orthorhombic TmPtGe₂ in Immm, no. 71 by r²SCAN → cell volume per atom 18.9 A^3/atom
YIr2Si2 in I4/mmm by r²SCAN → cell volume per atom 16.4 A^3/atom [experimental value: YIr2Si2 (P4/nmm): volume = 16.12 Å³/atom (293 K, diffraction)]
monoclinic Sr₃AuI₃ in P2₁/m, no. 11 by r2SCAN+rVV10 → cell volume per atom 39.9 A^3/atom
monoclinic C₈H₈Cl₂CuN₄O₈ in C2/c, no. 15 by r2SCAN+rVV10 → cell volume per atom 10.3 A^3/atom
orthorhombic TaRu₂P in Pnma, no. 62 by r²SCAN → cell volume per atom 14.0 A^3/atom
hexagonal TiCrC₂ in P6₃/mmc, no. 194 by PBEsol → cell volume per atom 8.9 A^3/atom
tetragonal MoNi₃ in P4/mmm, no. 123 by MACE-MPA-0 (machine-learned potential) → cell volume per atom 12.1 A^3/atom [experimental value: MoNi3 (Pmmn): volume = 11.90 Å³/atom (diffraction)]
triclinic C₃₀H₃₄ in P-1, no. 2 by r2SCAN+rVV10 → cell volume per atom 8.5 A^3/atom [experimental value: volume = 9.25 Å³/atom (293 K, diffraction)]